Calculations on K₂NaGaP₂ (No. 72) with r2SCAN+rVV10 yield an energy above hull of 0.0 meV/atom, a cohesive energy of 2.79 eV/atom and a density of 2.59 g/cm³. As measured, it has a density of 2.521 g/cm³ (orthorhombic, X-ray density).

With PET-MAD-S 1.6+D3(BJ) (machine-learned potential), we obtain for Ag₂In₄BiSbS₄ (No. 21) a bulk modulus of 51 GPa.

With HSE06 with spin–orbit coupling, we obtain for CB electrons in CsNa₂Be₆(BO₃)₅ (No. 5) a Seebeck coefficient at 600 K (doping 1e+18 per cm³) of -510 μV/K, a Seebeck coefficient at 600 K (doping 1e+19 per cm³) of -314 μV/K and a Seebeck coefficient at 600 K (doping 1e+20 per cm³) of -136 μV/K.

With PBEsol+D3(BJ), we obtain for SrCuP (No. 216) (remark: doubtful: the cell is unstable against strain in DFT) an elastic constant C11 of 107.1 GPa, an elastic constant C12 of 39.01 GPa and an elastic constant C44 of -80.76 GPa.

With HSE06, we obtain for Rh₂Pd₂CdZn₃ (No. 123) a bulk modulus in HSE06 of 154 GPa, a shear modulus in HSE06 of 61 GPa and a Young's modulus in HSE06 of 161 GPa.

With PBEsol, we obtain for In2GaAlSb4 (Pmm2) a volume of 31.7 Å³/atom.

Calculations on O vacancy in Sr3Ge2B6O16 (P-1) (site 2i at 0.33 0.93 0.2) with DD-RSH-CAM (remark: further charges may be stable) yield a transition level above valence band (+2/0) of 5.53 eV and a transition level below conduction band (+2/0) of 3.42 eV.

Calculations on Cr₅Ni₃ (No. 65) with MACE-MPA-0 (machine-learned potential) yield a volume of 11.3 Å³/atom.

With r2SCAN, we obtain for TiCu4 (Pnma) (no spin) a formation energy of -0.09 eV/atom. Experiment gives TiCu4 (Pnma) a formation enthalpy of -27.65 kJ/mol (calorimetry).

Calculations on tetragonal HfO₂(001) on top of cubic TiNiSn(100) with r2SCAN+rVV10 yield a work of separation of 1.59 J/m², a shortest distance across of 1.92 Å and an interface dipole of 0.10 eV.

Calculations on PbNb₂F₁₁ (No. 72) with r2SCAN yield a states at the Fermi level of 0.10 per eV per atom.

Calculations on the vacancy–silicon complex (V_{Zn}–Si_{Zn}) in ZnO (zinc oxide) with HSE06 yield a net spin moment (charge +2) of 2 μB, a net spin moment (charge +1) of 1 μB and a net spin moment (charge 0) of 0 μB.

Calculations on MnPt₆In (No. 123) with r2SCAN yield an elastic constant (C11) of 292 GPa, an elastic constant (C12) of 188 GPa, an elastic constant (C13) of 187 GPa, an elastic constant (C33) of 289 GPa, an elastic constant (C44) of 85.3 GPa and an elastic constant (C66) of 92.8 GPa.

Calculations on LaPdSbO₆ (No. 149) (at 300 K) with r2SCAN yield a frequency below which heat is carried in 100 nm grains (50%) of 81 cm-1 and a frequency below which heat is carried in 100 nm grains (90%) of 254 cm-1.

Calculations on Cr on Ti's site in Lu2Ti4O11 (C2/c) (site 8f at 0.11 0.02 0.82, in the growth that favours it most) with r2SCAN with HSE06 band edges (remark: further charges may be stable) yield a formation energy with Fermi level at valence band top (charge +2) of -3.44 eV, a formation energy with Fermi level at valence band top (charge +1) of -1.88 eV, a formation energy with Fermi level at valence band top (charge 0) of 0.28 eV, a formation energy with Fermi level at valence band top (charge -1) of 3.10 eV and a formation energy with Fermi level at valence band top (charge -4) of 17.94 eV.

Calculations on a neutral Zr vacancy in Zr3PdNiCuAl3 (P-6) (27-atom cell, from the pure elements) with r2SCAN yield a formation energy of 3.54 eV.